tetragonal intermetallic VPd3 (P4/mmm, no. 123); SevenNet-0 (machine-learned potential); volume 14.9 Å³/atom [measured: VPd3 (I4/mmm): volume = 14.34 Å³/atom (diffraction)]
orthorhombic intermetallic TiNb6V (Cmmm, no. 65); DFT (r2SCAN); volume 17.5 Å³/atom
tetragonal silver gold indium sulfide AgAuIn2S4 (I-42m, no. 121); r2SCAN+rVV10; volume 24.0 Å³/atom
Co2NbGe2 (I4/mmm); PET-OMat-S (machine-learned potential); volume 14.1 Å³/atom
monoclinic C8H13NO3S (P2_1, no. 4); r2SCAN+rVV10; volume 8.2 Å³/atom
B1 CaS; DFT (r2SCAN); volume 23.1 Å³/atom [measured: volume = 23.03 Å³/atom (diffraction)]
Cu2Sb-type MnAlGe (P4/nmm); hybrid DFT (HSE06) (remark: doubtful); volume 16.5 Å³/atom [measured: volume = 15.15 Å³/atom (diffraction)]
rhombohedral intermetallic CaNi2CuGa4 (R-3m, no. 166); DFT (r2SCAN); volume 16.0 Å³/atom
monoclinic strontium copper mercury fluoride SrCuHgF6 (C2, no. 5); DFT (r2SCAN); volume 14.7 Å³/atom
B1 NaF; PBE0; volume 12.4 Å³/atom [measured: volume = 12.44 Å³/atom (303 K, diffraction)]
BaInGa2Ge (Imm2); DFT-PBEsol; volume 23.9 Å³/atom
orthorhombic barium bismuth antimonide Ba8Bi3Sb2 (Cmmm, no. 65); r2SCAN+rVV10; volume 45.9 Å³/atom
orthorhombic C4N4Te (P2_12_12_1, no. 19); r2SCAN+rVV10; volume 15.8 Å³/atom [measured: volume = 16.72 Å³/atom (173 K, diffraction)]
trigonal magnesium mercury zinc oxide Mg4HgZnO6 (P-3m1, no. 164); vdW-DF3-opt2; volume 10.3 Å³/atom
Ba2SrIn2P4 (C2/m); PET-MAD-S 1.6 (machine-learned potential); volume 28.2 Å³/atom
monoclinic Fe(H2PO4)2·2H2O (P2_1/c, no. 14); r2SCAN+U+rVV10; volume 8.9 Å³/atom
SrZrF6 (P312); PET-MAD-S 1.6 (machine-learned potential); volume 18.1 Å³/atom
triclinic C5H10N2O8Zn (P-1, no. 2); r2SCAN+rVV10; volume 9.2 Å³/atom [measured: volume = 9.56 Å³/atom (293 K, diffraction)]
orthorhombic Ga2GeO5 (Pmmn, no. 59); r2SCAN+U; volume 10.6 Å³/atom
tetragonal sodium silver zinc fluoride NaAgZn2F6 (P4/mmm, no. 123); hybrid DFT (HSE06); volume 13.1 Å³/atom
orthorhombic intermetallic Ta3Mo5 (Cmmm, no. 65); hybrid DFT (HSE06); volume 16.2 Å³/atom
zincblende InP; hybrid DFT (HSE06); volume 25.7 Å³/atom [measured: volume = 25.41 Å³/atom (diffraction)]
TlAcFe2O6 (Imm2); r2SCAN+U; volume 12.2 Å³/atom
tetragonal cerium iridium silicide CeIrSi (I4_1md, no. 109); TM; volume 19.8 Å³/atom [measured: CeIrSi (P213): volume = 20.75 Å³/atom (diffraction)]